Simulation summary

[HSE06] diamond cubic Si (Fd-3m), Zn on Si's site next to interstitial C (remark: Zn_Si–C_i can rearrange into a lower defect): E(-1/-2) - E_VBM = 1.11 eV, E_CBM - E(-1/-2) = 0.04 eV
[r²SCAN with HSE06 band edges] Ba2SrTeO6 (R-3), F on O's site, in the growth that favours it most: formation energy in the +1 charge state with the Fermi level at the valence band maximum = -1.75 eV, formation energy in the 0 charge state with the Fermi level at the valence band maximum = 2.16 eV, formation energy in the -1 charge state with the Fermi level at the valence band maximum = 5.67 eV
[r²SCAN shifted to the HSE06 gap] rhombohedral ScCm(BO3)2 (No. 148): refractive index in the long-wavelength limit = 1.82, high-frequency relative permittivity = 3.33, n(589 nm) = 1.85, zero-frequency electronic birefringence Δn(0) = 0.057, birefringence Δn at 589 nm = 0.059, Abbe number = 54
[r2SCAN] Zr3InS (Cmcm) (remark: metallic, and in good metals electrons carry most of the heat): bulk/shear modulus ratio = 2.34, compressional wave velocity = 5.32 km s⁻¹, S-wave velocity VS = 2.78 km s⁻¹, average acoustic velocity = 3.11 km s⁻¹, Debye temperature = 335 K, theoretical minimum κL = 0.79 W/m·K
[HISS] chalcopyrite MgSnP2: V/N = 25 Å³/atom
[MACE-MPA-0 (machine-learned potential)] cubic MnCo2Ge (No. 225): lowest q = 0 optical phonon frequency ν_opt (minus sign if imaginary) = 207.7 cm⁻¹
[r2SCAN] GaNbF6 (P312): bulk/shear modulus ratio = 3.47, compressional wave velocity = 2.21 km s⁻¹, S-wave velocity VS = 1.01 km s⁻¹, average acoustic velocity = 1.14 km s⁻¹, Debye temperature = 130 K, theoretical minimum κL = 0.35 W/m·K
[r²SCAN+rVV10 with HSE06 band edges] monoclinic GaAl2Sb3 (No. 9), O_Sb, Wyckoff position 4a at (0.12, 0.25, 0.88), chemical potentials most favourable to the defect (remark: further charges may be stable): E_form (EF at midgap) = 2.95 eV
[r²SCAN+SOC] CuGePS (R3m) (remark: The undoped crystal's own electrons and holes change the coefficient by 10 μV/K or more up to 10¹⁹ per cm³ at 300 K, up to 10²⁰ at 600 K and up to 10²⁰ at 900 K, and the second set's often at heavier doping and lower temperature too. Those values, of which some even have their sign reversed, hang on the gap, and on giving electrons and holes the same relaxation time. r2SCAN usually makes a gap too narrow. HSE06 gives these bands a gap of 0.63 eV): thermoelectric power of the undoped crystal at 300 K = -80 uV/K, thermoelectric power of the undoped crystal at 600 K = -79 uV/K, thermoelectric power of the undoped crystal at 900 K = -84 uV/K
[HSE06] rhombohedral Y2C3N6 (No. 167): calculated largest energy gap near the Fermi level = 5.249 eV, calculated E_LUMO − E_HOMO = 5.249 eV
[r²SCANh, of the electrons alone, at long wavelengths] trigonal ErCuSe2 (No. 156): birefringence δ = 0.079, refractive index n = 2.775
[HSE06] orthorhombic RbKCuF4 (No. 63): maximum magnitude of the atomic-sphere moment μ(Cu) = 0.83 μ_B
[r²SCAN+rVV10] C24H10F10Hg (P-1): average volume of mercury atoms by Bader partitioning = 28.0 Å^3, average volume of carbon atoms by Bader partitioning = 9.6 Å^3, average volume of hydrogen atoms by Bader partitioning = 6.2 Å^3, average volume of fluorine atoms by Bader partitioning = 15.1 Å^3
[r²SCAN+rVV10] rhombohedral CsAgIn2Cl8 (No. 148): calculated E_gap = 2.8 eV
[r2SCAN] Sr5Si2N6 (C2/m): calculated E_gap = 2.4 eV
[r2SCAN] rhombohedral ZnSiP2 (No. 160): calculated E_gap = 0.0 eV [measured: ZnSiP2 (I-42d): band gap = 2.07 eV (experimental pseudodirect gap quoted from Landolt-Börnstein)]
[r²SCAN+U] monoclinic Li3Sr2MoO6 (No. 12): electron effective mass m* = 28.00 m0
[r2SCAN] orthorhombic Dy3GaO6 (No. 36): mean Dy on-site force constant = 249 N/m, mean Ga on-site force constant = 366 N/m, mean O on-site force constant = 194 N/m
[HSE06+SOC] Cu2HgO4 (I41/a): conductivity-to-relaxation-time ratio (undoped, a direction, 900 K) = 0.00092 ×10¹⁸ per Ω m s, conductivity-to-relaxation-time ratio (undoped, c direction, 900 K) = 0.00044 ×10¹⁸ per Ω m s
[r2SCAN] trigonal Ba3MgSi2O8 (No. 147): highest infrared-active longitudinal optical mode frequency = 1044 cm⁻¹
[r2SCAN] Ti6PdAu (Pm-3): Ti-3d N(EF) per eV per Ti atom = 0.90, Pd-4d N(EF) per eV per Pd atom = 0.16, Au-5d N(EF) per eV per Au atom = 0.074
[r²SCAN with HSE06 band edges] NASICON NaSn2(PO4)3 (No. 167), Cr_Sn: unpaired electron number in the q = +1 state = 1, unpaired electron number in the q = 0 state = 2, unpaired electron number in the q = -1 state = 3
[r2SCAN] NaSc(SeO3)2 (Pnma): dE_g/dP = -22.5 meV/GPa, calculated hydrostatic deformation potential of the gap (dE_g/dlnV) = 1.04 eV, calculated volume deformation potential of the minimum direct band gap = 0.15 eV, modulus of hydrostatic compression = 46.2 GPa
[r2SCAN] Mg5Ni6Si (Immm): average volume of magnesium atoms by Bader partitioning = 5.3 Å^3, average volume of nickel atoms by Bader partitioning = 19.7 Å^3, average volume of silicon atoms by Bader partitioning = 13.1 Å^3